Simulation summary

formula & space group & system & theory & remark & result & experiment \\
\hline
Al4ZrGeS10 & Amm2 & - & r2SCAN & - & lattice parameter a 11.71 angstrom; b-axis length 4.776 angstrom; c 11.84 angstrom; calculated density 2.972 g/cm³; ⟨dNN⟩ 2.371 angstrom; shortest Ge nearest-neighbour distance 2.270 angstrom & - \\
ZrNbGe2Sb2 & P4mm & - & r2SCAN & - & lattice parameter a 3.773 angstrom; c 8.482 angstrom; calculated density 7.878 g/cm³; ⟨dNN⟩ 2.805 angstrom; shortest Ge nearest-neighbour distance 2.668 angstrom; longest center-to-vertex distance in the Ge coordination polyhedron 2.868 angstrom & - \\
zircon-type YAsO4 & I41/amd & - & r2SCAN+D3 & - & lattice parameter a 7.044 angstrom; c 6.287 angstrom & a = 7.039, c = 6.272 Å (chernovite, single crystal) \\
Hf2In2N & R-3m & at 8 GPa & r2SCAN & - & lattice parameter a 3.181 angstrom; c 30.10 angstrom; calculated density 11.35 g/cm³; ⟨dNN⟩ 2.436 angstrom; shortest N nearest-neighbour distance 2.220 angstrom; longest center-to-vertex distance in the N coordination polyhedron 2.220 angstrom & - \\
Co2HfGa & P4/mmm & +3% biaxial strain in the (001) plane & r2SCAN & - & lattice parameter a 4.151 angstrom; c 3.134 angstrom; calculated density 11.26 g/cm³; ⟨dNN⟩ 2.601 angstrom; shortest Ga nearest-neighbour distance 2.601 angstrom; longest center-to-vertex distance in the Ga coordination polyhedron 2.935 angstrom & - \\
Ag2PbMnCl6 & R-3 & - & HSE06 & - & lattice parameter a 6.846 angstrom; c 19.71 angstrom; calculated density 4.300 g/cm³; ⟨dNN⟩ 2.608 angstrom; Ag–neighbour distance averaged over the 6 closest atoms 2.843 angstrom & - \\
rhombohedral graphite (C) & R-3m & -1.2% biaxial strain in the (0001) plane & r2SCAN+rVV10 & - & lattice parameter a 2.428 angstrom; c 9.966 angstrom; calculated density 2.352 g/cm³; ⟨dNN⟩ 1.402 angstrom; shortest C nearest-neighbour distance 1.402 angstrom; longest center-to-vertex distance in the C coordination polyhedron 1.402 angstrom & unstrained C (hexagonal diamond (lonsdaleite, 2H), P63/mmc): density = 3.52 g/cm³ (theoretical density from lattice constants); unstrained C (β-graphite (rhombohedral, 3R), R-3m): a = 2.456, c = 10.044 Å \\
Rh3Pt3Au2Zn4 & I4/mmm & -0.8% uniaxial strain along [001] & r2SCAN & - & lattice parameter a 4.225 angstrom; c 19.47 angstrom; calculated density 14.81 g/cm³; ⟨dNN⟩ 2.616 angstrom; shortest Rh nearest-neighbour distance 2.575 angstrom; longest center-to-vertex distance in the Rh coordination polyhedron 3.003 angstrom & - \\
Cs2TaSI5 & I4mm & P substituting for S, 1 in 4 & r2SCAN & - & lattice parameter a 8.112 angstrom; c 11.73 angstrom; average nearest-neighbor distance at the doped site 2.249 angstrom; relative change in volume per atom -0.100 % & - \\
Ni3Cu2Zn3 & Immm & +3% biaxial strain in the (001) plane & r2SCAN & - & lattice parameter a 2.856 angstrom; b-axis length 4.201 angstrom; c 16.11 angstrom; calculated density 8.578 g/cm³; ⟨dNN⟩ 2.464 angstrom; shortest Ni nearest-neighbour distance 2.443 angstrom & - \\
delta-NbN & - & - & PBE+D3 & - & lattice parameter a 4.384 angstrom & a = 4.388 Å (fcc) \\
Pt3Si & C2/m & - & r2SCAN & - & lattice parameter a 7.679 angstrom; b-axis length 7.860 angstrom; c 5.389 angstrom; calculated density 17.10 g/cm³; ⟨dNN⟩ 2.383 angstrom; conventional unit cell angle β 132.9 degrees & a = 7.724, b = 7.767, c = 5.39 Å (on the paper's own axes), density = 17.56 g/cm³ (α, low-temperature, GePt3 type) \\
Ni5Cu7 & P3m1 & Pd(Cu) center (site 1 of 7), 14.3% Pd & PBEsol & - & lattice parameter a 2.522 angstrom; c 24.56 angstrom; average of the 12 shortest interatomic distances from the doping site 2.572 angstrom; relative change in volume per atom 3.526 % & - \\
Ca5Ir3S12 & P-62m & +0.8% uniaxial strain along [1-100] & r2SCAN & - & lattice parameter a 11.30 angstrom; c 3.704 angstrom; calculated density 4.737 g/cm³; ⟨dNN⟩ 2.490 angstrom; shortest Ca nearest-neighbour distance 2.753 angstrom; longest center-to-vertex distance in the Ca coordination polyhedron 2.935 angstrom & - \\
Pt3SSe5 & P31m & +1% uniaxial strain along [11-20] & r2SCAN+D3(BJ) & - & lattice parameter a 6.409 angstrom; c 5.181 angstrom; calculated density 9.062 g/cm³; ⟨dNN⟩ 2.467 angstrom; shortest S nearest-neighbour distance 2.414 angstrom; longest center-to-vertex distance in the S coordination polyhedron 2.422 angstrom & - \\
kawazulite (Bi2Te2Se) & - & -1.5% uniaxial strain along [1-100] & r2SCAN+D3(BJ) & - & lattice parameter a 4.259 angstrom; c 31.01 angstrom; calculated density 7.621 g/cm³; ⟨dNN⟩ 3.041 angstrom; shortest Te nearest-neighbour distance 3.030 angstrom; longest center-to-vertex distance in the Te coordination polyhedron 3.038 angstrom & unstrained Bi2Te2Se (kawazulite, R-3m): density = 8.08 g/cm³ (calculated from X-ray cell); unstrained Bi2Te2Se (tetradymite-type, ordered Te/Se layers, R-3m): a = 4.307, c = 30.051 Å (300 K, hexagonal setting, powder XRD) \\
CuBiO2 & P21/m & - & PBEsol & - & lattice parameter a 6.036 angstrom; b-axis length 3.585 angstrom; c 6.578 angstrom; calculated density 7.962 g/cm³; ⟨dNN⟩ 1.910 angstrom; conventional unit cell angle β 116.8 degrees & - \\
monoclinic TlGaSe2 & - & - & r2SCAN+D3 & D3 may have made this false & lattice parameter a 10.814 angstrom; b-axis length 10.804 angstrom; c 15.862 angstrom; angle between the a and c axes 100.42 degrees & a = 10.772, b = 10.771, c = 15.636 Å (monoclinic layered, literature crystal structure, on the paper's own axes) \\
Co6AgCu & C2/m & - & PBEsol & - & lattice parameter a 7.995 angstrom; b-axis length 3.540 angstrom; c 7.155 angstrom & - \\
lonsdaleite Si & - & Ag(Si) center, 1 in 48 & r2SCAN & - & lattice parameter a 3.828 angstrom; c 6.377 angstrom; average of the 4 shortest interatomic distances from the doping site 2.442 angstrom; relative change in volume per atom 0.367 % & - \\
CaMgPd2Si2 & P-3m1 & -0.5% uniaxial strain along [11-20] & r2SCAN & - & lattice parameter a 4.236 angstrom; c 7.045 angstrom; calculated density 5.074 g/cm³; ⟨dNN⟩ 2.621 angstrom; shortest Mg nearest-neighbour distance 2.738 angstrom; longest center-to-vertex distance in the Mg coordination polyhedron 2.856 angstrom & - \\
RbLuO2 & P63/mmc & - & r2SCAN & - & lattice parameter a 3.409 angstrom; c 12.97 angstrom; calculated density 7.438 g/cm³; ⟨dNN⟩ 2.425 angstrom & RbLuO2 (R-3m): density = 7.6 g/cm³ \\
wurtzite-stannite MgCu2SiS4 & - & As(Si) center, 1 in 4 & r2SCAN & - & lattice parameter a 7.565 angstrom; b-axis length 6.456 angstrom; c 6.209 angstrom; average of the 4 shortest interatomic distances from the doping site 2.359 angstrom; relative change in volume per atom 2.089 % & - \\
Li2Pt3B & P4332 & - & PBEsol & - & lattice parameter a 6.755 angstrom & a = 6.755 Å (filled β-Mn type) \\